Formula, Symmetry, System, Theory, Remark, Volume [Å³ per atom], experimental value
MgScNi, I4mm, -, DFT-LDA, -, 16.9, -
AuSnF6, P-1, -, r2SCAN+rVV10, -, 14.3, -
BiMg2SbO6, R3, -, DFT (r2SCAN), -, 12.1, -
La3Zr5Ta2, P21/m, -, DFT (r2SCAN), -, 26.6, -
NiCoRhO4, P4122, -, r2SCAN+U, -, 10.6, -
Y3Bi2Te, Immm, -, r2SCAN+rVV10, -, 30.4, -
hexagonal FeInO3, P63/mmc, -, hybrid DFT (HSE06), -, 11.7, "volume 11.67 Å³/atom (296 K, diffraction)"
gold(I) iodide, P42/ncm, -, r2SCAN+D3, -, 32.3, volume 32.48 Å³/atom (diffraction)
Zr2CuAl3, Cm, -, DFT (r2SCAN), -, 17.4, -
RhPdPt6, P4/mmm, -, DFT (r2SCAN), -, 15.1, -
Ni2Ru, P2/m, -, DFT (PBEsol), -, 11.4, -
Mg2Y3In, P-3m1, -, optB86b-vdW, -, 26.3, -
chalcopyrite copper aluminum ditelluride, -, -2.4% biaxial strain in the (001) plane, optB86b-vdW+U, -, 27.1, -
CsO3I, R3m, -, DFT (PBEsol), -, 19.5, "volume 20.37 Å³/atom (296 K, diffraction)"
MoGa2, P6222, -, DFT (r2SCAN), -, 15.2, -
InAl3N4, Pm, +1% biaxial strain in the (001) plane, DFT (r2SCAN), -, 11.7, -
potassium hydroxide, P21/c, -, DFT (r2SCAN), -, 13.6, volume 14.04 Å³/atom (diffraction)
LiNbCoAl, F-43m, -1.6% uniaxial strain along [110], hybrid DFT (HSE06), -, 12.6, -
AuSeH, P-1, -, r2SCAN+rVV10, -, 21.0, -
Co2NiMgC, P4/mmm, -, DFT (r2SCAN), "doubtful: the cells may be in different spin or electronic states, so their differences needn't come from the stated change", 10.5, -
FeAl2Se3S, P1, -, DFT (r2SCAN), -, 23.6, -
lawsonite (CaAl2Si2O7(OH)2·H2O), Cmcm, -, PBE+D3, -, 9.0, "volume 8.88 Å³/atom (295 K, diffraction)"
hexagonal zinc selenide, -, -0.75% uniaxial strain along [1-100], PET-MAD-S 1.6+D3(BJ) (machine-learned potential), -, 22.3, unstrained ZnSe (P63mc): volume 22.39 Å³/atom (diffraction)
Ti2Ni3Al, P4/mmm, -, MS-PBEl, -, 12.9, -